compound & symmetry & system & theory & result & expt. \\
\hline
HfRhPt & Imm2, no. 44 & - & r2SCAN+SOC & mean atomic volume 16.5 A^3/atom & - \\
Pm-3m ZrRu(110) on Fm-3m Co2FeAl(110) & - & - & r2SCAN+rVV10 & work of separation 4.26 J/m²; shortest distance across the interface 2.60 Å; contact potential V$_{c}$ -0.567 eV & - \\
C$_{8}$H$_{12}$Cl$_{2}$N$_{4}$Zn & P$\bar{1}$, no. 2 & - & r2SCAN+rVV10 & electron effective mass at 6° from [1$\bar{1}$0] 1.6 mₑ; electron effective mass at 21° from [110] 3.9 mₑ & - \\
TiWFe4 & F-43m & - & r2SCAN & Fe–Fe nearest-neighbor distance 2.39 Å; distance between the nearest titanium and iron atoms 2.81 Å; distance between the nearest tungsten and iron atoms 2.81 Å & - \\
Y3AuN & Pm-3m & - & r2SCAN & ε$_{2}$ at 0.5 eV excluding the intraband (Drude) term 40; ε$_{2}$ at 0.75 eV excluding the intraband (Drude) term 26; ε$_{2}$ at 1 eV excluding the intraband (Drude) term 13; ε$_{2}$ at 1.25 eV excluding the intraband (Drude) term 11; ε$_{2}$ at 1.5 eV excluding the intraband (Drude) term 8.8; ε$_{2}$ at 2 eV excluding the intraband (Drude) term 11 & - \\
L12 FePd$_{3}$ & - & - & r2SCAN & bulk modulus B$_{0}$ 187 GPa & bulk modulus = 183 GPa (atomically ordered cubic (Cu3Au type), high-pressure powder neutron diffraction) \\
Bi$_{4}$CuGeIr$_{7}$Te$_{3}$Se$_{8}$ & R3, no. 146 & - & r2SCAN & bulk modulus B$_{0}$ 120 GPa & - \\
Ca2PtPd & P4/mmm & - & PBEsol & calculated density 7.773 g/cc; nearest-neighbor distance averaged over all atoms 2.981 Å; length of lattice vector a 3.557 Å; unit-cell edge length c 6.445 Å; avg. NN distance at the Ca site (12 neighbors) 3.121 Å & - \\
Nb2MoSe6 & C2/m & - & r2SCAN+rVV10 & volume-normalised absorption cross-section of a small spherical particle in water over 400–700 nm 11 μm²/μm³; volume-normalised absorption cross-section of a small spherical particle in water over 700–1350 nm 5.2 μm²/μm³ & - \\
Cd$_{3}$Tl$_{2}$Sb$_{3}$ & C2/m, no. 12 & 121Sb Mössbauer spectrum & r2SCAN+rVV10 & site-averaged isomer shift δ$_{IS}$ (rel. to InSb) -0.16 mm/s & - \\
BaIn$_{2}$Ga$_{2}$ & I4/mmm, no. 139 & - & r2SCAN & bandwidth of hyperbolic dispersion 0.00 eV; mean imaginary part of the interband dielectric function from 800 to 2500 nm 30 & - \\
lanthanum nickel manganite (La$_{2}$NiMnO$_{6}$) & Fm$\bar{3}$m, no. 225 & - & r2SCAN+U & J$_{s}$ 0.51 T & La2NiMnO6 (P21/c): saturation moment per atom = 0.439 μB (polycrystal, 5 K, magnetization up to 5 T) \\
Sr$_{3}$Be$_{3}$SbAs$_{2}$H$_{3}$ & R3, no. 146 & - & PBEsol & v$_{L}$ (polycrystal) 5.137 km s⁻¹; aggregate shear-wave velocity V$_{S}$ 3.208 km s⁻¹; Debye temperature derived from elastic moduli 412.1 K & - \\
Ca$_{2}$Rh$_{4}$ZnSn$_{3}$ & P$\bar{4}$m2, no. 115 & - & r2SCAN & single-crystal elastic constant C11 135 GPa; single-crystal elastic constant C12 75.1 GPa; single-crystal elastic constant C13 101 GPa; single-crystal elastic constant C33 143 GPa; single-crystal elastic constant C44 24.0 GPa; single-crystal elastic constant C66 34.1 GPa & - \\
Ta$_{4}$InSnC$_{2}$ & P$\bar{6}$m2, no. 187 & - & r2SCAN & n(Sn 5s) per atom summed over filled states 1.4; centroid of the occupied Sn 5s PDOS (E$_{F}$ = 0) -8.45 eV; n(Sn 5p) per atom summed over filled states 2.8; centroid of the occupied Sn 5p PDOS (E$_{F}$ = 0) -4.34 eV; n(C 2p) per atom summed over filled states 3.2; centroid of the occupied C 2p PDOS (E$_{F}$ = 0) -5.36 eV & - \\
Ba2MnReO6 & Fm-3m & - & r2SCAN & calculated band gap of the insulating spin channel 0.93 eV & - \\